Simulation summary

r²SCAN run on BeCu2Li3 (No. 164) finished: net spin moment = 0.00 μ_B/atom
r²SCAN run on AlCoY (No. 63) finished: net spin moment = 0.00 μ_B/atom
r²SCAN run on Co4Be3 (R-3) finished: net spin moment = 0.54 μ_B/atom
rev-vdW-DF2 run on BiLiOI2 (No. 129) finished: net spin moment = 0.00 μ_B/atom
PBE run on rocksalt LaAs (No. 225) finished: net spin moment = 0.00 μ_B/atom
PBE0 run on LiTaSiO5 (Cc) finished: net spin moment = 0.00 μ_B/atom
r2SCAN+rVV10 run on Cs4IBr3 (No. 123) finished: net spin moment = 0.00 μ_B/atom
PBE run on Re4YB4 (No. 86) finished: net spin moment = 0.00 μ_B/atom
r²SCAN run on K2S2O7 (No. 5) finished: net spin moment = 0.00 μ_B/atom
r2SCAN+U run on Re2CoO8 (No. 164) (remark: the magnetic order is undecided) finished: net spin moment = 0.27 μ_B/atom; vs expt.: saturation moment per atom = 0.1818 μB (powder, 2 K, VSM M-H curve to 9 T)
r2SCAN+rVV10 run on BiLuO4 (No. 125) finished: net spin moment = 0.00 μ_B/atom
r2SCAN+rVV10 run on Cd2OBr2 (No. 156) finished: net spin moment = 0.00 μ_B/atom
r2SCAN+D4 run on CNSF3 (Cmc21) finished: net spin moment = 0.00 μ_B/atom
r2SCAN+rVV10 run on CaPb2Po3 (P-3m1) finished: net spin moment = 0.00 μ_B/atom
r2SCAN+U run on FeNiCsF6 (No. 115) finished: net spin moment = 0.00 μ_B/atom
r²SCAN run on ZrRhBi (F-43m) finished: net spin moment = 0.00 μ_B/atom
r²SCAN run on GaPdSb (No. 216) finished: net spin moment = 0.00 μ_B/atom
r²SCAN run on PtPd2Nd (No. 123) (remark: 4f moments left out) finished: net spin moment = 0.00 μ_B/atom
r2SCAN+U run on FeK2O3 (No. 63) (remark: the magnetic order is undecided) finished: net spin moment = 0.00 μ_B/atom
r²SCAN run on SrIrSi (I41md) finished: net spin moment = 0.00 μ_B/atom
r²SCAN run on Be3AlCrN5 (P21) finished: net spin moment = 0.00 μ_B/atom
r2SCAN+rVV10 run on Nb2O3I4 (C2) finished: net spin moment = 0.00 μ_B/atom
r²SCAN run on NaCr2O4 (Fd-3m) finished: net spin moment = 0.71 μ_B/atom
r²SCAN run on Zn4RbSbP2 (No. 166) finished: net spin moment = 0.00 μ_B/atom
r²SCAN run on beta-ThAs2 finished: net spin moment = 0.00 μ_B/atom
PBE run on LiNi2P2 (I4/mmm) finished: net spin moment = 0.00 μ_B/atom
r2SCAN+rVV10 run on GaNaS2 (No. 140) finished: net spin moment = 0.00 μ_B/atom
r²SCAN run on LaMnSiN3 (Cm) finished: net spin moment = 0.00 μ_B/atom
r²SCAN run on MnLaN2 (No. 59) finished: net spin moment = 0.00 μ_B/atom
PBE run on CrLiNaO4 (No. 63) finished: net spin moment = 0.00 μ_B/atom
r²SCAN run on Mo2ReGaGe5 (I4mm) finished: net spin moment = 0.00 μ_B/atom
PBE run on Cr3AlO6 (No. 146) finished: net spin moment = 0.30 μ_B/atom